anhydrite (anhydrous calcium sulfate) was studied in r2SCAN, where its root-mean-square displacement of Ca along one axis at 298 K equals 0.088 Å, its root-mean-square displacement of S along one axis at 298 K equals 0.079 Å and its root-mean-square displacement of O along one axis at 298 K equals 0.108 Å.
Within r2SCAN, the (100) surface plane of elemental manganese (Mn) (No. 217) (2 Mn termination above 2 Mn and 4 Mn) is found to have an average surface stress (fxx + fyy)/2 (positive in tension) of 0.3 N/m.
Gd2SiO4Te (Pbcm) was studied in r2SCAN, where its convex hull distance ΔE_hull equals 0.0 meV/atom, its E_coh equals 6.42 eV per atom, its theoretical density equals 7.29 g cm⁻³ and its formation energy with SOC equals -3.123 eV per atom.
Within r²SCAN+rVV10, Cs2RbAs (P63/mmc) is found to have a root-mean-square displacement of Cs along one axis at 0 K of 0.057 Å, a root-mean-square displacement of Rb along one axis at 0 K of 0.066 Å and a root-mean-square displacement of As along one axis at 0 K of 0.057 Å.
Within r2SCAN, Nb2IrPd (P4/mmm) is found to have a niobium 4d occupation number per atom of 4.2, a normalized first moment of the occupied Nb 4d projected density of states about EF of -2.49 eV, an iridium 5d occupation number per atom of 7.8, a normalized first moment of the occupied Ir 5d projected density of states about EF of -3.46 eV, a palladium 4d occupation number per atom of 9.2 and a normalized first moment of the occupied Pd 4d projected density of states about EF of -3.66 eV.
Mn(dca)2 (MnC4N6) (No. 136) was studied in r2SCAN, where its largest spin magnetic moment in an atom-centered sphere equals 4.17 μ_B, its mean spin-splitting energy over the uppermost 1 eV of the occupied bands equals 0.023 eV, its average spin splitting in the lowest 1 eV of unoccupied states equals 0.027 eV and its energy by which the best altermagnetic configuration is favored over the best non-altermagnetic one equals 5.2 meV per magnetic atom. Measurements on MnC4N6 (Pnnm) find an ordered moment of 4.61 μB (for Mn, neutron powder diffraction).
A neutral missing Ti atom (V_Ti) (site 3 of 3) in Ti-Mo-Zn compound Ti5MoZn4 (No. 123) (40-atom supercell, referenced to the pure elements) was studied in PET-OMat-S (machine-learned potential), where its ΔEf equals 3.10 eV.
Within PBEsol, MnIn15Te8S16 (No. 8) (remark: the magnetic order is undecided) is found to have a maximum magnetic moment on an individual atom of 3.34 μ_B, a μ0M of 0.04 T and an energy advantage of parallel spin alignment over the best alternative arrangement of 0.0 meV per magnetic atom.
Within r2SCAN, Zr2Cr2Si2C (No. 12) is found to have an average Bader volume of Zr of 13.8 Å^3, an average Bader volume of Cr of 11.3 Å^3, an average Bader volume of Si of 18.9 Å^3 and an average Bader volume of C of 12.9 Å^3.
the cesium silver neptunium iodide Cs2AgNpI6 (No. 164) was studied in r²SCAN+U, where its μ0M equals 0.10 T.
NaZnSb (P4/nmm) (+3% biaxial strain in the (001) plane, other dimensions held) was studied in LDA, where its computed electronic band gap equals 0.00 eV.
Within r²SCAN+rVV10 with HSE06 band edges, KI(100) deposited on Ba2OTe(001) is found to have a valence band lineup (KI measured from Ba2OTe) of -1.41 eV and a conduction band lineup (KI measured from Ba2OTe) of 0.882 eV.
The (100) surface of CoGe2 (C2/m) (14.4 Å film) was studied in r²SCAN+rVV10, where its γ_surf equals 1.37 J/m2.
Within r²SCAN+rVV10, In2Te2Se (Cc) is found to have an elastic tensor component C44 of 7.3 GPa, an elastic tensor component C55 of 11.1 GPa, an elastic tensor component C66 of 16.8 GPa, an elastic tensor component C15 of 4.4 GPa, an elastic tensor component C25 of -5.0 GPa and an elastic tensor component C35 of -1.8 GPa.
Within r2SCAN, Pd2As2O7 (No. 15) is found to have a Pugh ratio (K/G) of 2.10, a longitudinal sound velocity vL of 4.10 km/s, a transverse elastic wave velocity vt of 2.21 km/s, an average sound velocity of 2.47 km/s, a Debye temperature of 309 K and a theoretical minimum κL of 0.84 W m-1 K-1.
Within LDA, Hg2Zn3S3Se2 (No. 160) is found to have a computed electronic band gap of 0.00 eV.
the silver gallium aluminum telluride Ag2GaAlTe4 (No. 82) was studied in r²SCAN+rVV10 (remark: without LO-TO splitting), where its ω_max(Γ) equals 305 cm-1.
Ga2Al4P3N3 (No. 156) was studied in r2SCAN, where its minimum optical phonon frequency ω_min at the Γ point (imaginary modes negative) equals 58.87 cm-1.
Within MACE-MPA-0 (machine-learned potential), the calcium bismuth oxide Ca5Bi2O2 (No. 123) is found to have a second-order elastic constant C44 of 32.15 GPa, a highest zone-center phonon frequency of the computed cell of 386.2 cm-1, a Hill-averaged Poisson ratio of 0.235, an aggregate compressional wave velocity VP of 4.156 km/s, a vt (polycrystal) of 2.447 km/s and a ΘD (elastic) of 275.8 K.
Within HSE06, MgHgZnCdTe4 (No. 8) (-3% biaxial strain parallel to (010)) is found to have a computed electronic band gap of 1.39 eV.
scheelite-type BaMoO4 (I41/a) was studied in r²SCAN shifted to the HSE06 gap, where its real part of the refractive index at 589 nm with the electric field perpendicular to c equals 1.99 and its nc(589 nm) equals 1.96.
Within r2SCAN, Be2SnSiAs4 (No. 82) is found to have an electron DOS mass mde of 0.34 m_0, an effective density of states at the conduction band edge at room temperature of 4.9e+18 cm^-3, an energy difference between the first and second conduction bands of 0.33 eV, a hole effective mass of 0.30 m_0, a mh* (DOS) of 0.75 m_0 and an effective density of states at the valence band edge at room temperature of 1.6e+19 cm^-3.
Within r2SCAN, the Mn-Pt-Zn compound MnPt2Zn (No. 123) is found to have a bulk resistivity times mean free path along the axis where the product is largest of 17.0 ×10⁻¹⁶ Ω m².
Cu2CdGeS4 (I-42m) was studied in r2SCAN, where its optical absorption threshold at 10 per micron equals 1.916 eV, its 589 nm reflectivity equals 28.68 %, its RI at 589 nm equals 3.105, its k (589 nm) equals 0.750, its RI at 193 nm equals 2.128 and its k (193 nm) equals 1.476.
the Y-Rh-Al-Sn compound Y3RhAl3Sn2 (No. 189) was studied in r2SCAN, where its Re(ε) at 633 nm equals 9.9 and its imaginary part of the dielectric function at 633 nm equals 19.
Within r²SCAN+rVV10, TlRuO3 (R-3) is found to have an average Bader volume of Tl of 27.9 Å^3, an average Bader volume of Ru of 10.1 Å^3 and an average Bader volume of O of 13.3 Å^3.
NdTe(100) on GaSb(110) was studied in r²SCAN+rVV10, where its closest atomic contact across the interface equals 2.84 Å and its interfacial dipole shift equals -1.60 eV.
Within HSE06, the lanthanum bismuth scandium oxide La8BiSc7O24 (No. 2) is found to have an atomic volume of 13.7 A^3/atom.
the Y8CN3 (01-15) surface (No. 166) was studied in r²SCAN+rVV10, where its γ_surf equals 1.32 J/m2.
Within r2SCAN, AlNp6O12 (R-3) is found to have an atomic volume of 14.1 A^3/atom.
Within r2SCAN, La3CuGeS7 (No. 173) is found to have an average on-site IFC (La) of 114 N/m, an average on-site IFC (Cu) of 98 N/m, an average on-site IFC (Ge) of 266 N/m and an average on-site IFC (S) of 120 N/m.
Within r²SCAN with HSE06 band edges, a missing Zn atom (V_Zn) in Zn2SeS (No. 160) (3a position (0, 0, 0.49), optimal growth conditions for forming this defect) is found to have a defect formation energy ΔHD,q (q = +2, EF = EV) of 2.23 eV, a defect formation energy ΔHD,q (q = -1, EF = EV) of 2.67 eV and a defect formation energy ΔHD,q (q = -2, EF = EV) of 3.62 eV.